DFT results

With r²SCAN, we obtain for Ba2Y3Si2O8F5 [No. 32] a Pugh's ratio B/G of 2.15, a longitudinal elastic wave velocity (vl) of 5.76 km s⁻¹, a shear sound velocity of 3.09 km s⁻¹, an average acoustic velocity of 3.45 km s⁻¹, a Debye temp. of 423 K and a lower limit of lattice thermal conductivity of 1.1 W/(m·K).
Calculations on columbite magnesium niobate with r2SCAN with spin–orbit coupling yield a spin splitting ΔEVB of 0.00 meV, a valence-band linear Rashba/Dresselhaus spin-splitting coefficient of 0.00 eV Å, a spin splitting of the conduction band of 0.00 meV and a CB spin-splitting coefficient α of 0.00 eV Å.
Calculations on Y2Pd2O5 [No. 84] (absolute temperature 300 K) with r²SCAN yield a single-grain lattice thermal conductivity κl (a axis, 100 nm grain) of 4.1 W/(m·K), a single-grain lattice thermal conductivity κl (b axis, 100 nm grain) of 4.1 W/(m·K) and a grain-interior phonon thermal conductivity parallel to c at 100 nm grain size of 5.9 W/(m·K).
Calculations on Pt2AuS4 [No. 10] (absolute temperature 300 K) with r²SCAN yield a frequency below which phonons contribute 50% of κL in 100 nm grains of 120 cm^-1 and a frequency below which phonons contribute 90% of κL in 100 nm grains of 172 cm^-1.
Calculations on BiMoO4Cl [No. 12] with r²SCAN yield a hole effective mass at 14 degrees from the direction perpendicular to the bc plane of 2.5 m0, a hole effective mass along b of 3.4 m0 and an effective mass of holes at 14° to the c-axis of 6.4 m0.
Calculations on NbRu4Mo [No. 12] with r²SCAN yield a volumetric mass density of 11.08 g/cm³, an avg. NN distance rNN of 2.594 Å, a unit-cell parameter a of 9.280 Å, a unit-cell parameter b of 4.351 Å, a c-axis lattice parameter of 5.407 Å and a cell angle beta (conventional cell) of 125.5 °.
Calculations on WFe2Ni9 [No. 123] with r²SCAN yield an electronic density of states at the Fermi level N(EF) of 0.50 per eV per atom.
With TASK, we obtain for Mg2Zn3Se3Te2 [No. 8] a conduction-band effective mass of 0.22 m0.
Calculations on TlPd(SO4)2 [No. 2] with r²SCAN yield a mean atoms-in-molecules (AIM) charge on Tl of 0.89 e, a mean atoms-in-molecules (AIM) charge on Pd of 1.48 e, a mean atoms-in-molecules (AIM) charge on S of 4.04 e and a mean atoms-in-molecules (AIM) charge on O of -1.31 e.
With r2SCAN+U, we obtain for MoSb4O12 [No. 139] a 11 component of the elastic stiffness tensor in Voigt notation of 365 GPa, a 12 component of the elastic stiffness tensor in Voigt notation of 78.5 GPa, a 13 component of the elastic stiffness tensor in Voigt notation of 40.3 GPa, a 33 component of the elastic stiffness tensor in Voigt notation of 486 GPa, a 44 component of the elastic stiffness tensor in Voigt notation of 85.8 GPa and a 66 component of the elastic stiffness tensor in Voigt notation of 97.7 GPa.
Calculations on Ra2Zn4AsP3 [No. 38] with PET-MAD-S 1.6 (machine-learned potential) yield an incompressibility of 52 GPa.
Calculations on Y3NiGa10 [No. 47] with r²SCAN yield a Drude plasma energy ħΩ_p of 3.76 eV, a √⟨v_F²⟩ of 6.82 ×10⁵ m/s, an electrical resistivity times electron MFP of 24.8 ×10⁻¹⁶ Ω m², a minimum plasma frequency of 2.38 eV, a maximum plasma energy ħω_p of 4.31 eV and a ρλ along the most favorable axis of 18.8 ×10⁻¹⁶ Ω m².
Calculations on the (11-20) surface plane of α-iron sesquioxide (film 9.4 angstroms in thickness) with HSEsol yield a largest local spin magnetic moment μ_spin of 4.106 Bohr magnetons.
Calculations on tetragonal Rb2KScF6 with r²SCAN yield a Fröhlich coupling constant α for electrons of 5.52 and an effective longitudinal optical phonon frequency of 33 meV.
With r²SCAN, we obtain for alpha-Sr3(PO4)2 [R-3m] a magnetic moment per atom of 0.00 μB per atom.
With r²SCAN, we obtain for Sr2GaRuO6 [No. 12] a largest magnetic moment from the spin density integrated over an atomic sphere of 1.53 Bohr magnetons.
Calculations on CaPdGe3 [No. 10] with r²SCAN yield an electronic density of states at the Fermi level N(EF) of 0.27 per eV per atom.
With Boltzmann equation in r2SCAN+rVV10, with Po's mass set to 79, we obtain for zinc-blende beryllium polonide (temperature: 300, mass of: Po, mass: 79.0) a Tr(κph)/3 at T = 300 K from the phonon Boltzmann equation at the r2SCAN level, with one atomic species assigned a different mass of 149.96 W/(m·K), a largest principal value of the r2SCAN BTE lattice thermal conductivity tensor at 300 K with the mass of one element artificially altered of 149.96 W/(m·K), a minimum over directions of the lattice thermal conductivity κl at 300 K from r2SCAN Boltzmann transport with mass substitution on one element of 149.96 W/(m·K), a ratio of κph along the most conductive direction to that along the least conductive at 300 K with one element assigned a different mass (Boltzmann transport, r²SCAN meta-GGA) of 1.00, an isotopically pure average lattice thermal conductivity at 300 K (r2SCAN, BTE, one element's mass changed) of 149.96 W/(m·K) and a mean relative phonon linewidth at 300 K (BTE, r2SCAN, one element's mass changed) of 0.17 %.
Calculations on Pb3S2Te [No. 71] with r²SCAN yield a theoretical Eg^dir of 0.560 eV.
Calculations on SrMg2Sb2 [No. 164] with HSE06 yield a V/N of 30.3 Å³ per atom. In experiments on it, the volume is 29.96 Å³/atom (diffraction).
With r2SCAN+rVV10, we obtain for Pm-3m Ba3SnO(100) on Fm-3m NaCl(100) (remark: this method failed a lab check: work of separation) a work of separation W_sep of 0.500 J/m².
Calculations on ordered LaMg0.5Zn1.5 [No. 164] with r²SCAN yield a real dielectric function ε1(633 nm) of -9.9 and an imaginary part of the dielectric constant at a wavelength of 633 nm of 22.
Calculations on Co3W(PO4)6 [No. 1] with r2SCAN+U yield a μ0M of 0.18 T and a spin polarisation P(EF) of -100 %.
Calculations on RbTaTe3 [No. 194] with r2SCAN+rVV10 yield an interband imaginary permittivity ε″ at 3 eV of 4.9 and an interband imaginary permittivity ε″ at 5 eV of 4.4.